r2SCAN+rVV10 gives AgTa4S8 [Pm] a current spin polarization P (majority minus minority) of 0.0 %, a Fermi velocity (RMS average) of 3.05 10⁵ m/s, a smallest unscreened plasma frequency for any polarisation direction of 0.44 eV, a ρλ of 32.7 10⁻¹⁶ Ω m², a minimum ρλ over the transport axes of 15.3 10⁻¹⁶ Ω m² and a ρλ along the worst axis of 691.9 10⁻¹⁶ Ω m².

DFT (r2SCAN) gives NiSi3P4 [I-42m] (+1% biaxial strain in the (001) plane) a strain along the (001) plane normal of -0.894 %.

DFT (r2SCAN) gives LaNiZnSi [Cmmm] a calculated energy gap of 0.00 eV.

PET-OMAD-S (machine-learned potential) predicts that lithium iodate (LiIO3) [P6_3] has a single-crystal elastic constant C44 of 33.42 GPa, an isotropic Poisson ratio (VRH) of 0.190, a vL (polycrystal) of 4.065 km s⁻¹, an aggregate shear-wave velocity VS of 2.515 km s⁻¹ and a Debye temperature ΘD from the average sound velocity of 354.6 K. Experiment gives it a C44 of 18 GPa (α, single crystal, constant electric field), a Poisson's ratio of 0.232 (hexagonal, 293 K, Hill average from single-crystal elastic constants, ultrasonic pulse), a longitudinal speed of sound of 3.864 km/s (hexagonal, 298 K, Hill average of measured adiabatic single-crystal elastic constants), a transverse speed of sound of 2.24 km/s (hexagonal, 298 K, Hill average of single-crystal elastic constants) and a Debye temperature of 311.2 K (hexagonal, 298 K, from elastic constants, Hill average of measured adiabatic single-crystal elastic constants).

DFT (r2SCAN) predicts that BeHfF6 [Fm-3m] has an E_f of -3.75 eV per atom.

DFT (r2SCAN) gives HfPt3Si4 [Pm] (+2.4% uniaxial strain along [100]) a longest Si bond length in the first coordination shell of 2.874 Å and a mean transverse strain ε_trans of -0.906 %.

DFT-PBEsol gives Mo3Al8 [C2/m] a PBEsol orientation-averaged coefficient of linear thermal expansion α at 300 K in the full quasiharmonic approximation of 8.8 ppm/°C and a degree of compensation of positive thermal expansion by NTE modes at T = 300 K, calculated with PBEsol of 0.0 %.

DFT-PBEsol gives TaP [P-6m2] a single-crystal elastic constant C13 of 170.5 GPa, a single-crystal elastic constant C33 of 447.6 GPa, a single-crystal elastic constant C44 of 215.4 GPa, an isotropic Poisson ratio (VRH) of 0.244, a vL (polycrystal) of 5.893 km s⁻¹ and an aggregate shear-wave velocity VS of 3.428 km s⁻¹.

PET-OMat-S (machine-learned potential) gives cubic boron phosphide (-1.2% biaxial strain in the (001) plane) a strain energy of 3.994 meV/atom and a mean biaxial stress (tension positive) of -4.552 GPa.

G0W0@r2SCAN (with r2SCAN's spin-orbit coupling added) predicts that BaTeF8 [I-4] has a calculated min. direct gap (G0W0, incl. SOC) of 7.66 eV and a calculated difference between the direct and fundamental band gaps (G0W0+SOC) of 0.00 eV.

DFT-PBEsol gives Sc2InN3 [I4/mmm] (-2.4% uniaxial strain along [001]) a cell volume per atom of 11.5 A^3/atom.

DFT-PBE predicts that Y2ScB6 [P6/mmm] has a mass density of 4.64 g/cm^3, a crystal binding energy relative to isolated atoms of 6.20 eV per atom and a N(EF) of 0.35 per eV per atom.

DFT (r2SCAN) gives face-centered cubic palladium (+2.25% biaxial strain in the (001) plane, other dimensions held) an electron-phonon resistivity at 300 K of 12.0 uOhm cm. In experiments on unstrained Pd (fcc, Fm-3m), the resistivity is 10.8 μΩ cm (273 K).

hybrid DFT (HSE06) predicts that Pb4ZrTi3O12 [I4mm] has a mass density of 7.55 g/cm^3 and a decomposition energy (negative if stable) of 23 meV/atom.

DFT (r2SCAN) predicts that CsRuIrAs2 [I-4m2] has an electron-phonon resistivity at 300 K of 25.6 uOhm cm.

hybrid DFT (HSE06) gives BaSnF6 [R-3] a calculated minimum direct band gap of 7.92 eV.

r2SCAN+U gives Rb2MgCrF6 [Cmmm] a mass density of 4.20 g/cm^3 and a decomposition energy (negative if stable) of 30 meV/atom.

GW (G0W0@PBE) gives cubic lithium antimonide (+1.6% uniaxial strain along [110]) a calculated minimum direct energy gap of 3.243 eV. Experiment gives Li3Sb (Fm-3m) a smallest direct gap of 3.1 eV (film, optical).

DFT (r2SCAN) predicts that Li3ScO3 [P-31m] has a mass density of 2.84 g/cm^3 and a crystal binding energy relative to isolated atoms of 5.07 eV per atom.

SCAN gives a neutral missing O atom (site 4 of 7) in K3B2Ta2NbO12 [Amm2] (40-atom cell, from the pure elements) (remark: doubtful: it includes the strain energy of another functional's geometry) an E_form of 6.11 eV.

DFT (LDA) gives LiPdGa2 [Fm-3m] a minimum optical phonon frequency ω_min at the Γ point (imaginary modes negative) of 150.8 cm-1.

DFT (r2SCAN) gives Fe2AsP [P2_1/m] an E_f of -0.25 eV per atom.

r2SCAN+rVV10 predicts that LiAl(CO3)2 [R-3] has an E_f of -2.15 eV per atom.

r2SCAN+D4 gives DySBr [Pmmn] a mass density of 5.14 g/cm^3 and a decomposition energy (negative if stable) of -8 meV/atom. In the lab, it shows a density of 5.24 g/cm³ (FeOCl type, X-ray density).

r2SCAN+rVV10 predicts that Sr2Y3As3 [I4/mmm] has an E_f of -1.32 eV per atom.

DFT (r2SCAN) gives YRh3In2 [P-3m1] a B0 of 149 GPa.

r2SCAN+rVV10 predicts that MnSc2Se4 [Cmmm] has a mass density of 4.91 g/cm^3, a decomposition energy (negative if stable) of 98 meV/atom, a crystal binding energy relative to isolated atoms of 4.82 eV per atom and a N(EF) of 0.30 per eV per atom.

DFT-PBEsol predicts that AlB2-type niobium diboride has a minimum optical phonon frequency ω_min at the Γ point (imaginary modes negative) of 433.3 cm-1, a phonon contribution to the basal-plane electrical resistivity at 300 K of 8.634 uOhm cm, a 300 K lattice-scattering resistivity along c of 8.391 uOhm cm, an EPC constant λ of 0.686 and an electron mean free path at 300 K of 7.689 nm. Experimentally, NbB2 (P6/mmm) has a resistivity of 12 μΩ cm (295 K, handbook value), a resistivity of 32 μΩ cm (hexagonal) and an electron–phonon coupling constant of 0.36 (polycrystal, by McMillan's formula, McMillan formula from calorimetric Tc and Debye temperature).

r2SCAN+rVV10 predicts that CsCu2Br3 [Cmcm] has a mass density of 4.96 g/cm^3, a decomposition energy (negative if stable) of 1 meV/atom and a crystal binding energy relative to isolated atoms of 3.18 eV per atom.

DFT (r2SCAN) predicts that Ti5Si3B [P6_3/mcm] has an E_f of -0.83 eV per atom.

DFT (r2SCAN) gives Nd2Ti2O7 [Fd-3m] a mass density of 5.99 g/cm^3 and a decomposition energy (negative if stable) of 45 meV/atom. As measured, Nd2Ti2O7 (P21/m) has a density of 5850 kg/m³.

hybrid DFT (HSE06) gives Sr2PbSe3 [Immm] a calculated energy gap of 2.56 eV.